Simulation summary

crystal	symmetry	system	functional	remark	result	experiment
K2CuIrH6	P-3m1	-	MACE-MPA-0+D3(BJ) (machine-learned potential)	without LO-TO splitting	maximum zone-center phonon frequency (no LO-TO splitting) 1901 cm-1	-
trigonal Te(10-10) grown on TiO2(100) (P42/mnm)	-	-	r²SCAN+rVV10	-	work of separation per unit area 0.34 J/m^2; minimum distance across the interface d_min 3.07 Å; interface dipole (ID) -0.61 eV	-
GeIrSe	P21	-	DFT-HSE06	-	calculated smallest direct band-gap energy E_g,dir 1.52 eV; bandgap calculated with spin–orbit coupling (SOC) 1.26 eV; calculated min. direct gap (incl. SOC) 1.26 eV	-
Ca4Sb2S	I-42d	-	r²SCAN and r²SCAN+rVV10	-	static dielectric constant 27.1	-
lanthanum gallium selenide (La5GaSe8)	I-4	-	DFT-HSE06	-	calculated electronic band gap 1.67 eV	-
lithium metaplumbate (Li2PbO3)	C2/c	-	DFT-r2SCAN	-	elastic constant C44 52.9 GPa; elastic constant C55 45.9 GPa; elastic constant C66 53.5 GPa; elastic constant C15 29.3 GPa; elastic constant C25 -11.0 GPa; elastic constant C35 12.2 GPa	-
aluminum chromium vanadium oxide (AlCr2V3O12)	C2/m	-	r²SCAN+U	-	cell volume per atom 11.1 A^3/atom	-
titanium tungsten germanide (Ti4WGe3)	I4/mcm	(101) facet, 6.8 Å thin film	DFT-r2SCAN	-	density of electronic states g(E) within roughly 0.2 eV on either side of the Fermi level 0.925 states/eV per atom	-
CaMgAu4Zn2	R-3m	-	DFT-r2SCAN	-	imaginary part of the interband dielectric function at 3 eV 7.6; imaginary part of the interband dielectric function at 5 eV 3.9	-
Ba5TeS4	C2/m	electrons	r²SCAN + spin-orbit coupling	-	Seebeck coefficient S at T = 600 K and doping concentration 1e+18 cm⁻³ -592 μV K⁻¹; Seebeck coefficient S at T = 600 K and doping concentration 1e+19 cm⁻³ -395 μV K⁻¹; Seebeck coefficient S at T = 600 K and doping concentration 1e+20 cm⁻³ -205 μV K⁻¹; Seebeck coefficient S at T = 600 K and doping concentration 1e+21 cm⁻³ -57 μV K⁻¹	-
barium indium germanide (Ba3In4Ge2)	C2/m	-	DFT-r2SCAN	-	main component V_zz of the EFG tensor at Ge -5.84 ×10²¹ V/m²; quadrupole asymmetry parameter for germanium 0.04; absolute value of the nuclear quadrupole coupling constant of germanium 27.7 MHz; maximum germanium nuclear quadrupole resonance (NQR) frequency 4.61 MHz	-
In3AsP2	Cc	-	DFT-r2SCAN	-	net magnetic moment μ 0.00 μ_B/atom	-
NaScGe2O6	C2/c	electrons	HSE06 + spin-orbit coupling	-	(S²σ/τ)_max at T = 300 K 2.8 ×10¹⁰ W/(m K² s); (S²σ/τ)_max at T = 600 K 7.8 ×10¹⁰ W/(m K² s); (S²σ/τ)_max at T = 900 K 14 ×10¹⁰ W/(m K² s)	-
Ag4TeSe5	I4/m	-	DFT-r2SCAN	-	formation enthalpy -0.08 eV atom⁻¹	-
SrAg2SnSe2S2	C2	at 300 K	r²SCAN+rVV10	-	frequency at which the normalised accumulated lattice thermal conductivity for 100 nm crystallites reaches 50% 31 cm-1; frequency at which the normalised accumulated lattice thermal conductivity for 100 nm crystallites reaches 90% 114 cm-1	-
cubic antiperovskite Ca3PbO(100) surface	-	terminated by a half layer of Ca2O, with CaPb beneath, from the bulk band edges	DFT-HSE06	The ionisation energy lies outside the usual range, so it may be wrong	surface EA 1.28 eV	-
Zr(PO4)F	C2/c	Ta_Zr defect, at the chemical potential limit most favorable to the defect	r²SCAN with HSE06 band edges	-	defect formation energy at the valence band maximum (q = +1) -2.78 eV; defect formation energy at the valence band maximum (q = 0) 1.78 eV; defect formation energy at the valence band maximum (q = -1) 7.47 eV	-
francium potassium phosphide (Fr4KP4)	Cm	-	r²SCAN+rVV10	-	cell volume per atom 36.7 A^3/atom	-
zirconium oxide (ZrO2)	Cmcm	-	DFT-r2SCAN	-	mass density 4.45 g/cm3; formation energy with respect to competing phases 328 meV/atom; cohesive energy E_c 7.21 eV atom⁻¹	ZrO2 (monoclinic, P21/c): cohesive energy = 7.562 eV per atom (0 K); ZrO2 (phase not stated): density = 6.1 g/cm³ (structural zirconia ceramic)
cesium silver gadolinium bromide (Cs2AgGdBr6)	Fm-3m	-	r²SCAN+rVV10	-	saturation magnetic polarisation J_s 0.23 T	-
HfTi2Al	Cmcm	-	DFT-r2SCAN	-	elastic constant C44 67.5 GPa; elastic constant C55 70.8 GPa; elastic constant C66 60.0 GPa	-
Sr2ZnSbP	P21/m	P_Sb defect, at the chemical potential limit most favorable to the defect	r²SCAN+rVV10 with HSE06 band edges	-	defect formation energy at the valence band maximum (q = 0) 0.48 eV	-
PtCuZn	Imm2	-	DFT-r2SCAN	-	⟨V_Bader⟩(Pt) 18.3 Å³; ⟨V_Bader⟩(Cu) 11.2 Å³; ⟨V_Bader⟩(Zn) 10.8 Å³	-
Mg3Pd4Ga	I4/mmm	(101) surface, ending in half a plane of Mg over Pd	DFT-r2SCAN	-	Mg surface-atom displacement along the outward normal, referenced to the slab center -0.07 Å	-
zinc-blende ZnS	-	uniaxial [001] strain of -1%	r²SCAN+D4	-	static dielectric constant 8.4	unstrained ZnS (F-43m): static permittivity = 8.9 (300 K, oscillator fit to infrared reflectivity)
Cu3TaSe2S2	Cmm2	-	DFT-HSE06	-	electronic contribution to the dielectric constant 5.61; RI 2.37; birefringence 0.032; reflectance in the transparent region below the gap 0.165; electronic dipole polarizability 25.1 Å³ per formula unit	-
SrPtSiGe2	Fmm2	-	HSEsol	-	calculated electronic band gap 0.00 eV	-
Pt-Pd-Cu compound Pt3Pd2Cu	P-3m1	at 3 GPa	DFT-PBEsol	-	density of electronic states g(E) within roughly 0.2 eV on either side of the Fermi level 1.495 states/eV per atom	-
cadmium aluminum indium sulfide (CdAlInS4)	I-4	-	DFT-r2SCAN	-	cell volume per atom 24.5 A^3/atom	-
Y4Sb3Te	Pmmm	-	r²SCAN+rVV10	-	intraband plasma frequency 3.60 eV; Fermi velocity v_F (rms) 7.81 ×10⁵ m/s; ρ_0 × λ 30.0 ×10⁻¹⁶ Ω m²; minimum unscreened plasma frequency 3.54 eV; largest intraband plasma frequency 3.70 eV; figure of merit ρλ along the optimal transport axis 28.8 ×10⁻¹⁶ Ω m²	-
HfN(111)//GaN(0001) interface, S on N site	-	2.85 x 10^14 cm^-2	DFT-r2SCAN	carriers limit the shift; includes band bending; a lone dopant may differ; an idealized interface; this method failed its lab check on Si and Ge	change in n-type Schottky barrier height (doped − undoped) -0.09 eV	-
C13H17NO3	P-1	-	DFT-r2SCAN	-	r²SCAN energy gap without spin-orbit interaction 3.12 eV	-